DFT results

CuO2F2 (C2/m, no. 12) by r²SCAN+rVV10 => O–O nearest-neighbor distance 1.20 Å, distance between the nearest copper and fluorine atoms 1.91 Å
Sr3Cu2Ge3 (Cmcm) by r2SCAN => electronic density of states near the Fermi level (within about 0.4 eV) 0.477 states/eV per atom
Y7S (Cmcm) by r2SCAN => average Bader charge of Y 0.30 e, average Bader charge of S -1.76 e
diamond-cubic Ge (Fd-3m), interstitial F next to interstitial O by HSE06 => M_tot (q = +1) 0 μB, M_tot (q = -1) 0 μB
ZnBa3Sb2O9 (P-3m1, no. 164) by r2SCAN => rigidity modulus 77.2 GPa, tensile modulus 196 GPa, Poisson's ratio σ 0.27, mass per unit volume 6.99 g cm⁻³, K 140 GPa, elastic anisotropy index Aᵁ 0.52
UTh2La3N6 (C2/m, no. 12) by r2SCAN => La 5d projected DOS at the Fermi level (states/eV per La atom) 0.59, La 4f projected DOS at the Fermi level (states/eV per La atom) 0.068, Th 6d projected DOS at the Fermi level (states/eV per Th atom) 0.30, Th 5f projected DOS at the Fermi level (states/eV per Th atom) 0.12, U 6d projected DOS at the Fermi level (states/eV per U atom) 0.060, U 5f projected DOS at the Fermi level (states/eV per U atom) 0.94
otavite (CdCO3) (R-3c) by BEEF-vdW, Reuss's bound, as under hydrostatic pressure => K0 80 GPa [experiment: bulk modulus = 98 GPa (powder, 295 K, X-ray P-V data to 7.3 GPa)]
SnHfO4 (Pnc2, no. 30) by r²SCAN+rVV10 => signed distance to the hull of all other phases (positive above) 39 meV/atom